compound, symmetry, system, theory, result, lab value
cadmium iron iodide (CdFeI4), I-4, -, r²SCAN+U+rVV10, "largest local moment 3.60 μ_B; spontaneous magnetization 0.00 T; lowest energy among non-FM spin configurations, referenced to FM -1 meV per magnetic atom", -
rock-salt TaN, -, -, HSE06, cell volume per atom 10.5 Å3/atom, TaN (P6/mmm): volume = 11.28 Å³/atom (diffraction)
scandium gold germanide (ScAuGe), P63mc, -0.5% (0001) biaxial strain, PBE, cell volume per atom 18.9 Å3/atom, unstrained ScAuGe (P63mc): volume = 18.34 Å³/atom (diffraction)
Ag, Fm-3m, -, PBE, electronic DOS in a window of about ±0.2 eV centered on the Fermi energy 0.275 states/eV per atom; Fermi velocity averaged over the Fermi surface 13.93 10⁵ m/s; VRH shear modulus G 27.76 GPa; Hill-averaged Young's modulus 75.66 GPa; single-crystal elastic constant C11 111.6 GPa; single-crystal elastic constant C12 81.76 GPa, "shear modulus = 27 GPa (isotropic), Young's modulus = 76 GPa (fcc), C11 = 124 GPa (A1, single crystal, 298 K, adiabatic), C12 = 93 GPa (cubic, single crystal, 298 K, adiabatic)"
Au-Ag-Sn compound AuAg2Sn, P-3m1, -, PBEsol, single-crystal elastic constant C13 86.42 GPa; single-crystal elastic constant C33 149.4 GPa; single-crystal elastic constant C44 29.34 GPa; direction-averaged Drude plasma frequency 8.430 eV; basal-plane Drude plasma energy ħω_p 8.756 eV; intraband plasma frequency ωp (E ∥ c) 7.737 eV, -
yttrium zirconium titanium silicide (YZrTi2Si2), P4/nmm, -, r2SCAN, cell volume per atom 19.1 Å3/atom, -
TlGe2IBr4, I4/mcm, -, an optimally tuned hybrid with spin-orbit coupling, theoretical energy gap 2.62 eV, -
Bi2TiO5, Cmc21, temperature: 300, r2SCAN, phonon MFP at 50% of cumulative κL at room temperature from the Boltzmann transport equation with r2SCAN 5.3 nm, -
MnTiBr5, C2221, -, r²SCAN+U+rVV10, cell volume per atom 27.3 Å3/atom, -
Mn-Pt-Ga compound Mn6Pt9Ga4, P4/mmm, -, r2SCAN, "lowest energy among non-FM spin configurations, referenced to FM -146 meV per magnetic atom", -
LiNbO3-type MgTiO3, R3c, temperature: 300, r2SCAN, four-phonon (4ph) share of scattering among the phonons responsible for heat transport at room temperature from the Peierls–Boltzmann equation in r2SCAN 4 %; phonon MFP at 50% of cumulative κL at room temperature from the Boltzmann transport equation with r2SCAN 31.1 nm, -
LiNbO3-type ZnPbO3, R3c, -, r2SCAN, total magnetic moment per atom 0.00 μB/atom, -